DFT results

V₈Pt, (101)-cut slab, slab thickness ca. 11 Å, Miller indices {310} in the underlying cubic lattice, Nb substitution at the outermost V positions by GGA-PBEsol => calculated band gap 0.0 eV
BaZrO₃ in Imma by GGA-PBEsol => calculated band gap 3.3 eV [measured: BaZrO3 (cubic perovskite, Pm-3m): band gap = 4.74 eV (UV-visible transmittance)]
Fe₆Co₂MnNi in P4mm, P4mm ordering, 0% unlike pairs by r²SCAN => calculated band gap 0.0 eV
RaBPO₅ in P3₂21 by HSE => calculated band gap 7.1 eV